Computed values

[r²SCAN] CoRe₃W (Amm2): largest atomic moment = 1.05 μB, magnetisation = 0.00 T, size of the spin polarisation at Fermi level = 0.00 %, lead of parallel spins over the best other order = -17 meV per magnetic atom
[r²SCAN] AgRu₃Fe₃ (Pmm2) (remark: the magnetic order is undecided): largest atomic moment = 2.97 μB, magnetisation = 1.01 T, size of the spin polarisation at Fermi level = 22 %, lead of parallel spins over the best other order = 0.0 meV per magnetic atom
[r²SCAN] In₃Fe₃Mn₂ (Immm): largest atomic moment = 3.78 μB, magnetisation = 0.00 T, size of the spin polarisation at Fermi level = 0.00 %, lead of parallel spins over the best other order = -12 meV per magnetic atom
[r²SCAN] Mn₂Co₂MgO₈ (Imm2) (remark: the magnetic order is undecided): largest atomic moment = 2.52 μB, magnetisation = 0.53 T, lead of parallel spins over the best other order = -2 meV per magnetic atom
[PBEsol] Fe3PdSb4 (P63/mmc) (remark: the magnetic order is undecided): largest atomic moment = 1.48 μB, magnetisation = 0.00 T, size of the spin polarisation at Fermi level = 0.00 %, lead of parallel spins over the best other order = -29 meV per magnetic atom
[r²SCAN] RuCu₃O₆ (R3̄): largest atomic moment = 1.20 μB, magnetisation = 0.12 T, size of the spin polarisation at Fermi level = 93 %, lead of parallel spins over the best other order = 33 meV per magnetic atom
[r²SCAN] Pd₅CaC₃ (P3̄) (remark: the magnetic order is undecided): largest atomic moment = 0.23 μB, magnetisation = 0.03 T, size of the spin polarisation at Fermi level = 24 %, lead of parallel spins over the best other order = 0.0 meV per magnetic atom
[r²SCAN] LaCrOS2 (Pnma): largest atomic moment = 2.42 μB, magnetisation = 0.40 T, lead of parallel spins over the best other order = 1 meV per magnetic atom
[r²SCAN] ScCr2Co (Pmma): largest atomic moment = 2.84 μB, magnetisation = 0.05 T, size of the spin polarisation at Fermi level = 20 %
[r²SCAN] FeThY₂C₃ (P4/mmm): largest atomic moment = 2.11 μB, magnetisation = 0.00 T, size of the spin polarisation at Fermi level = 0.00 %, lead of parallel spins over the best other order = -6 meV per magnetic atom
[PBE0] AlCoF₅ (Immm): largest atomic moment = 2.62 μB, magnetisation = 0.00 T, lead of parallel spins over the best other order = -2 meV per magnetic atom
[r²SCAN] Bi₄Ti₅ (I4/m): largest atomic moment = 1.13 μB, magnetisation = 0.30 T, size of the spin polarisation at Fermi level = 6 %, lead of parallel spins over the best other order = 7 meV per magnetic atom
[r²SCAN] Fe3CoB8 (Pm): largest atomic moment = 0.61 μB, magnetisation = 0.14 T, size of the spin polarisation at Fermi level = 93 %, lead of parallel spins over the best other order = 13 meV per magnetic atom
[r2SCAN+U+rVV10] Bi2CoSnO6 (Pc): largest atomic moment = 2.61 μB, magnetisation = 0.00 T, lead of parallel spins over the best other order = -4 meV per magnetic atom
[r2SCAN+U] V₂CuO₆ (P1̄) (remark: the magnetic order is undecided): largest atomic moment = 0.71 μB, magnetisation = 0.11 T, lead of parallel spins over the best other order = 0.0 meV per magnetic atom; vs expt.: ordered moment = 0.7 μB (triclinic, for Cu, 0 K, powder neutron diffraction with NMR extrapolation)
[r²SCAN] NbUC₂ (R3̄m): largest atomic moment = 1.14 μB, magnetisation = 0.00 T, size of the spin polarisation at Fermi level = 0.00 %, lead of parallel spins over the best other order = -27 meV per magnetic atom
[r²SCAN] Y7Rh3 (P63mc): largest atomic moment = 0.07 μB, magnetisation = 0.01 T, size of the spin polarisation at Fermi level = 8 %
[r2SCAN+rVV10] Mn₃V₄LiK₈H₂₄ (Pm3̄m): largest atomic moment = 3.44 μB, magnetisation = 0.49 T, size of the spin polarisation at Fermi level = 100 %, lead of parallel spins over the best other order = -34 meV per magnetic atom
[r2SCAN+U] V₃Ti₂Li₃O₁₀ (P1̄): largest atomic moment = 1.50 μB, magnetisation = 0.00 T, lead of parallel spins over the best other order = -26 meV per magnetic atom
[r²SCAN] GaEu₃O (Pm3̄m) (remark: the magnetic order is undecided): largest atomic moment = 6.66 μB, magnetisation = 2.07 T, size of the spin polarisation at Fermi level = 35 %, lead of parallel spins over the best other order = 2 meV per magnetic atom
[r²SCAN] CsN₂ (Immm): largest atomic moment = 0.09 μB, magnetisation = 0.00 T, size of the spin polarisation at Fermi level = 0.00 %
[r²SCAN] Ga₃Ni₂Co₁₁ (R3̄m): largest atomic moment = 2.12 μB, magnetisation = 1.34 T, size of the spin polarisation at Fermi level = 56 %, lead of parallel spins over the best other order = 54 meV per magnetic atom
[r²SCAN] OsScO₄ (P2₁/c): largest atomic moment = 1.18 μB, magnetisation = 0.00 T, lead of parallel spins over the best other order = -203 meV per magnetic atom
[r²SCAN] IrNi₂Fe₂ (Cmcm): largest atomic moment = 3.21 μB, magnetisation = 1.64 T, size of the spin polarisation at Fermi level = 34 %, lead of parallel spins over the best other order = 26 meV per magnetic atom